Computed values

When Ga-site Co in ordered Ga0.5Al1.5O3 in #148 is calculated with r2SCAN with HSE06 band edges, the FWHM at 300 K of the luminescence from electron capture by a centre of charge +1 is 0.66 eV. We ran r2SCAN+rVV10 on SnAgCsBr6 in #149 and found that its principal component of the electric field gradient at the tin site is -0.29 ×10²¹ V/m², its asymmetry parameter η of the Sn EFG tensor is 0.00, its principal component of the electric field gradient at the bromine site is 36.7 ×10²¹ V/m², its asymmetry parameter η of the Br EFG tensor is 0.36, its magnitude of the Br quadrupole coupling constant is 274 MHz and its highest pure quadrupole resonance frequency of bromine is 140 MHz. We ran DFT-r2SCAN on Mo2CaO4 in #141 (remark: without LO-TO splitting) and found that its top zone-centre optical mode is 598 cm⁻¹. As measured, YNbO4 (monoclinic fergusonite, C2/c) has a band gap of 4.56 eV (powder, 300 K, diffuse reflectance). We ran PBE0 on tetragonal YNbO4 in I41/a and found that its calculated band-gap energy is 6.23 eV. We ran r2SCAN+U on Mn3Co5O16 in #8 and found that its maximum spin moment within an atomic sphere is 2.58 μ_B. We ran HSE06+D3 on CH7P7O4 in #7 (+2% equibiaxial strain in (100)) and found that its mean atomic volume is 15.3 Å3/atom. As measured, LiBO2 (P21/c) has a volume of 9.26 Å³/atom (diffraction). We ran DFT-PBE on monoclinic lithium metaborate and found that its mean atomic volume is 9.9 Å3/atom. We ran DFT-r2SCAN on TiZn2F8 in #12 and found that its Pugh's ductility index (B/G) is 2.74, its v_l is 5.23 km/s, its sound velocity v_T (shear mode) is 2.59 km/s, its Debye velocity is 2.91 km/s, its Debye temperature θ_D is 381 K and its minimum lattice thermal conductivity is 1.1 W/(m·K). We ran PET-OMat-S (machine-learned potential) on Ga2InSe2 in #160 and found that its lowest optical-branch frequency at the BZ center (negative for an imaginary mode) is 57.34 cm⁻¹. We ran r2SCAN+rVV10 on AgCaSb in #186 and found that its principal component of the electric field gradient at the calcium site is 0.52 ×10²¹ V/m², its asymmetry parameter η of the Ca EFG tensor is 0.00, its magnitude of the Ca quadrupole coupling constant is 0.510 MHz, its highest pure quadrupole resonance frequency of calcium is 0.109 MHz, its principal component of the electric field gradient at the silver site is 4.16 ×10²¹ V/m² and its asymmetry parameter η of the Ag EFG tensor is 0.00. We ran DFT-r2SCAN on TaTi2La3O11 in #26 and found that its principal component of the electric field gradient at the tantalum site is -8.17 ×10²¹ V/m², its asymmetry parameter η of the Ta EFG tensor is 0.70, its magnitude of the Ta quadrupole coupling constant is 627 MHz and its highest pure quadrupole resonance frequency of tantalum is 127 MHz. We ran GW (G₀W₀@HSE06) on GaAgPH in #156 (keeping the KGaPH lattice) and found that its calculated band-gap energy is 1.60 eV. We ran DFT-r2SCAN on CsSi(P2O7)F in P21 and found that its bulk modulus K is 41 GPa. When ordered Mg0.5Zn0.5Y in #225 is calculated with MACE-MPA-0 (machine-learned potential), the polycrystalline longitudinal sound velocity is 4.263 km/s, the transverse sound velocity v_t of the polycrystalline aggregate is 2.471 km/s and the Debye temperature Θ_D from the average sound velocity is 279.0 K. We ran DFT-HSE06 on MgLa2GeO6 in R-3 (at 5 GPa) and found that its mean atomic volume is 11.3 Å3/atom. We ran r2SCAN+rVV10 on In2ZnCo6Sc3 in #12 and found that its mean atomic volume is 13.9 Å3/atom. We ran DFT-r2SCAN on ZnCuPtMg in #119 and found that its mean atoms-in-molecules (AIM) basin volume for Mg is 5.1 Å^3, its mean atoms-in-molecules (AIM) basin volume for Pt is 24.1 Å^3, its mean atoms-in-molecules (AIM) basin volume for Cu is 14.2 Å^3 and its mean atoms-in-molecules (AIM) basin volume for Zn is 13.4 Å^3. When the H interstitial in ordered Ba0.8Sr0.2O in #87 is calculated with DFT-HSE06, the (-1/+1) thermodynamic transition level above the valence band edge is 2.79 eV and the (-1/+1) thermodynamic transition level below the conduction band edge is 0.70 eV. When BiYCaSe4 in #10 (calculated at 300 K) is calculated with r2SCAN+rVV10, the third-order anharmonic force in classically sampled thermal configurations as a percent of the harmonic force is 19, the percent 4-phonon contribution to τ⁻¹ of heat-carrying phonons is 8 and the coherence contribution to lattice thermal conductivity in percent is 5. We ran DFT-r2SCAN on ruthenium monoboride in #109 and found that its mean atomic volume is 10.1 Å3/atom. We ran DFT-r2SCAN on Ni3Sc8 in #12 and found that its bulk modulus K is 78 GPa. When a substitutionally disordered alloy of LaCu0.625Al0.375O3 in #167 is calculated with DFT-r2SCAN (remark: The cell didn't keep the structure that is given, since the atoms of one kind of site moved 0.09 Å together, so its values are those of a distorted form), the formation energy is -2.75 eV/atom. When C8H14O6 in #4 is calculated with r2SCAN+rVV10 shifted to the HSE06 gap, the n (E ∥ a, λ = 589 nm) is 1.53, the real part of the refractive index for E ∥ b at 589 nm is 1.55 and the RI (λ = 589 nm, ⊥ ab plane) is 1.61. We ran r2SCAN with spin–orbit coupling on p-type transport in Cu2BaSiTe4 in #23 (remark: The undoped crystal's own electrons and holes change the coefficient by 10 μV/K or more up to 10¹⁹ per cm³ at 300 K, up to 10¹⁹ at 600 K and up to 10²⁰ at 900 K, and the second set's often at heavier doping and lower temperature too. Those values, of which some even have their sign reversed, hang on the gap, and on giving electrons and holes the same relaxation time. r2SCAN usually makes a gap too narrow. HSE06 gives these bands a gap of 0.59 eV) and found that its peak thermoelectric power factor per relaxation time at 300 K is 3.0 ×10¹⁰ W/(m K² s), its peak thermoelectric power factor per relaxation time at 600 K is 7.8 ×10¹⁰ W/(m K² s) and its peak thermoelectric power factor per relaxation time at 900 K is 12 ×10¹⁰ W/(m K² s).